Computed values

[DFT-PBEsol] MgNi3C [Pm-3m]: cell volume per atom = 10.7 Å³ per atom
[DFT (r2SCAN)] TlLaOSe [P4/nmm]: cell volume per atom = 24.6 Å³ per atom
[AM05] BaMg2Sb2 [P-3m1]: cell volume per atom = 31.9 Å³ per atom; vs observed: volume = 31.92 Å³/atom (diffraction)
[PET-OMAD-S (machine-learned potential)] Cd4HgSSe4 [Cm]: cell volume per atom = 27.6 Å³ per atom
[DFT (r2SCAN)] delta-tungsten mononitride [P-6m2]: cell volume per atom = 10.2 Å³ per atom; vs observed: volume = 10.23 Å³/atom (diffraction)
[r2SCAN+rVV10] Na2ZnIn2S5 [C2/m]: cell volume per atom = 19.6 Å³ per atom
[PET-OMAD-S (machine-learned potential)] sphalerite-type cadmium(II) selenide: cell volume per atom = 28.1 Å³ per atom; vs observed: CdSe (P63mc): volume = 28.05 Å³/atom (diffraction)
[r2SCAN+rVV10] LiHg2GaSe4 [I-4]: cell volume per atom = 25.6 Å³ per atom
[DFT (r2SCAN)] LuRh3Tl2 [P-3m1]: cell volume per atom = 17.7 Å³ per atom
[DFT (r2SCAN)] Pt6Be2Al7 [C2/m]: cell volume per atom = 15.3 Å³ per atom
[DFT-PBEsol] CsCl-type LiAg [Pm-3m], -1% biaxial strain in the (110) plane: cell volume per atom = 14.8 Å³ per atom; vs observed: unstrained LiAg (Pm-3m): volume = 15.90 Å³/atom (diffraction)
[DFT-PBE] δ-tantalum(III) nitride [Fm-3m]: cell volume per atom = 10.8 Å³ per atom; vs observed: TaN (P6/mmm): volume = 11.28 Å³/atom (diffraction)
[DFT-PBE] YAlN2 [P3m1]: cell volume per atom = 14.4 Å³ per atom
[DFT (LDA)] orthorhombic silicon(IV) sulfide, +2.4% uniaxial strain along [100]: cell volume per atom = 22.6 Å³ per atom; vs observed: unstrained SiS2 (Ibam): volume = 24.96 Å³/atom (diffraction)
[r2SCAN+rVV10] Heusler Rh2MnSn: cell volume per atom = 15.1 Å³ per atom; vs observed: volume = 15.20 Å³/atom (diffraction)
[r2SCAN+rVV10] Cu2SiTe2S [Cc]: cell volume per atom = 22.6 Å³ per atom
[DFT (r2SCAN)] AlPO4 [Cmcm]: cell volume per atom = 9.7 Å³ per atom; vs observed: AlPO4 (P3121): volume = 12.89 Å³/atom (diffraction)
[DFT-PBE] A15 Mo3Ge: cell volume per atom = 15.2 Å³ per atom
[DFT (LDA)] RbAuZn2 [R-3m]: cell volume per atom = 25.3 Å³ per atom
[PBE+D3(BJ)] Mo4S4SeTe3 [Pm], +1% biaxial strain in the (001) plane: cell volume per atom = 20.9 Å³ per atom
[DFT-PBEsol] WNbMo2 [P2/m]: cell volume per atom = 15.9 Å³ per atom
[DFT-PBEsol] rock-salt HfB [Fm-3m]: cell volume per atom = 13.8 Å³ per atom
[DFT (r2SCAN)] Nb3CAs [Pnma]: cell volume per atom = 14.9 Å³ per atom
[DFT (r2SCAN)] ThPtCd [P-62m]: cell volume per atom = 23.0 Å³ per atom